Task: estimate the rev-vdW-DF2 result for orthorhombic IrHfSb in Pnma, no. 62.
Answer: crystallographic density Dx 13.85 g/cc, formation energy with respect to competing phases 286 meV/atom and DOS at the Fermi level 0.44 per eV per atom

Q: What does GGA-PBEsol give for tetragonal Zr3CN2 in I4/mmm, no. 139?
A: The DOS within ~0.2 eV of EF is 0.270 states/eV per atom, the isotropic shear modulus μ (Hill approximation) is 174.6 GPa, the aggregate Young's modulus Y (VRH) is 427.4 GPa, the C11 is 483.2 GPa, the C12 is 188.1 GPa and the C13 is 110.7 GPa.

Task: estimate the r²SCAN+rVV10 result for monoclinic Bi5NaS8 in C2/m, no. 12.
Answer: net spin moment 0.0 μB/atom

Q: What does r²SCAN+rVV10 give for hexagonal AlAuTi in P63/mmc, no. 194?
A: The width of the photon-energy range with indefinite permittivity is 0.00 eV, the CIELAB chroma C*ab is 5, the color coordinate L* is 77, the red–green coordinate a* is 0.00, the CIELAB b* is 5 and the plasma energy (minimum over polarisation directions) is 1.78 eV.

Task: estimate the Boltzmann equation in PET-OMAD, on a structure that the potential relaxed and DFT didn't result for Cs2BaHgSb2 in Pmc21 (temperature: 300).
Answer: average κL at room temperature (MLIP, BTE) 0.29 W/(m K), MLIP-BTE lattice thermal conductivity κL in the best-conducting direction at room temperature 0.39 W/(m K), lowest principal lattice thermal conductivity (LTC) at room temperature from a phonon BTE calculation with a machine learning potential (MLP) 0.19 W/(m K), κL,max/κL,min at room temperature (MLIP, BTE) 2.04, average isotopically pure lattice thermal conductivity at room temperature (BTE, machine-learning potential) 0.29 W/(m K) and MLIP-predicted mean relative line width of the phonon modes at room temperature from the Peierls-Boltzmann equation 7.8 %

Task: estimate the r²SCAN+rVV10 result for monoclinic ThLa3 in P21/m, no. 11.
Answer: theoretical bandgap energy 0.0 eV

Task: estimate the r²SCANh result for trigonal Cs2PF6I in P312, no. 149.
Answer: theoretical direct band gap 5.03 eV, crystallographic density Dx 2.73 g/cc and formation energy with respect to competing phases 31 meV/atom

Q: What does PBEsol, harmonic give for hexagonal Zn3CdMg2 in P63/mmc, no. 194?
A: The lowest non-acoustic phonon frequency at Γ using the PBEsol functional (negative values denote imaginary modes) is 61 cm⁻¹, the GGA-PBEsol frequency of the top Gamma-point phonon excluding the LO shift is 252 cm⁻¹, the PBEsol frequency of the softest cell-doubling mode (negative values denote imaginary modes) is 31 cm⁻¹, the PBEsol frequency of the most unstable phonon mode (negative, or 0 if no mode is unstable) is 0 cm⁻¹, the PBEsol highest phonon frequency ω_max is 252 cm⁻¹ and the average phonon frequency (PBEsol) is 139 cm⁻¹.

Q: What does HSEsol give for CsTlCd2Br6 in Fm-3m?
A: The theoretical direct band gap is 1.85 eV, the theoretical fundamental gap including spin–orbit effects is 1.75 eV, the crystallographic density Dx is 5.39 g/cc and the formation energy with respect to competing phases is 58 meV/atom.

Q: What does r²SCAN give for NaVO(AsO4) in P21/c?
A: The net spin moment is 0.0 μB/atom.

Q: What does r²SCAN+U give for tetragonal ReVF6 in P4/m, no. 83?
A: The net spin moment is 0.0 μB/atom.

Task: estimate the r²SCAN result for hexagonal AlTi2B2 in P-6m2, no. 187.
Answer: crystallographic density Dx 3.99 g/cc, formation energy with respect to competing phases 17 meV/atom, atomisation energy per atom 5.90 eV per atom and DOS at the Fermi level 0.30 per eV per atom

Q: What does r²SCAN+rVV10 give for trigonal IrMg2BaH8 in P-3m1, no. 164?
A: The transparency bandwidth above the lowest plasmon energy is 1.24 eV, the width of the photon-energy range with indefinite permittivity is 0.09 eV, the CIELAB chroma C*ab is 17, the color coordinate L* is 26, the red–green coordinate a* is 0.00 and the CIELAB b* is -17.

Q: What does PET-OMat-S (machine-learned potential) give for tetragonal Sn2NiCo in P4/mmm, no. 123?
A: The mean atomic volume is 16 Å³/atom.

Q: What does GGA-PBE give for LiScO2 in I41/amd?
A: The crystallographic density Dx is 3.36 g/cc, the formation energy with respect to competing phases is -88 meV/atom and the atomisation energy per atom is 5.99 eV per atom.

Task: estimate the r²SCAN+U result for NaFePO4 in Cmcm.
Answer: mean atomic volume 11 Å³/atom
When NaFePO4 (Pnma) is measured, the volume is 11.43 Å³/atom (296 K, diffraction).